Calculated properties

HSE06+D3(BJ) predicts that 2H-niobium disulfide (uniaxially strained by +2% along [11-20]) has a V/N of 17.9 A^3/atom. DFT (LDA) predicts that Sn4Si3C [P3m1] (+2.25% biaxial strain parallel to (0001)) has a V/N of 24.0 A^3/atom. r²SCAN+rVV10 gives a chemically disordered alloy of AlSb1−xPx (x = 0.891) [F-43m] a V/N of 21.2 A^3/atom. DFT-PBEsol gives YAuSnS3 [Cmcm] a V/N of 23.4 A^3/atom. r²SCAN+U gives CaMn2Si4O12 [P1] a V/N of 11.3 A^3/atom. DFT-PBEsol predicts that WC-type zirconium monosulfide has a V/N of 17.3 A^3/atom. Measurements on ZrS (P4/nmm) find a volume of 19.88 Å³/atom (diffraction). DFT-r2SCAN predicts that LaAgSbH [P4/nmm] has a V/N of 20.3 A^3/atom. r²SCAN+rVV10 predicts that BaCu2O2 [I41/amd] has a V/N of 16.2 A^3/atom. As measured, it has a volume of 16.48 Å³/atom (diffraction). DFT-PBEsol gives WPd8 [I4/mmm] a V/N of 14.5 A^3/atom. DFT-PBEsol gives Rh5Al3 [Cmmm] (+2% biaxial strain in the (010) plane) a V/N of 13.7 A^3/atom. DFT-r2SCAN predicts that Y2Fe2Ni15 [R-3m] has a V/N of 12.4 A^3/atom. DFT-r2SCAN gives PbMg4Se5 [Imm2] a V/N of 28.5 A^3/atom. DFT-r2SCAN gives Zr8Pt3Ag [P4/mmm] a V/N of 20.3 A^3/atom. rev-vdW-DF2 gives gadolinium gallium garnet [Ia-3d] a V/N of 12.0 A^3/atom. In the lab, Gd3Ga5O12 (Ia-3d) shows a volume of 11.87 Å³/atom (diffraction). DFT-r2SCAN predicts that Pd5AlP [P4/mmm] has a V/N of 14.7 A^3/atom. DFT-r2SCAN predicts that Ba2SrRe2O9 [R-3m] has a V/N of 13.6 A^3/atom. r²SCAN+rVV10 gives YAlAs2 [I4/mcm] a V/N of 20.7 A^3/atom. DFT-HSE06 gives La3RuZn2 [P4/mmm] a V/N of 25.5 A^3/atom. DFT-r2SCAN gives FrNaHgS2 [I-4m2] a V/N of 28.8 A^3/atom. DFT-r2SCAN gives Sr3Zn [P4/mmm] a V/N of 41.9 A^3/atom. DFT-HSE06 gives YBiO3 [R3c] a V/N of 16.4 A^3/atom. DFT-r2SCAN gives FePd6Bi [P4/mmm] a V/N of 15.8 A^3/atom. rVV10 predicts that C4H12F4O2Se2Sn2 [P-1] (P = 0.5 GPa) has a V/N of 11.6 A^3/atom. DFT-r2SCAN gives Ag5Sn [C2] a V/N of 18.2 A^3/atom.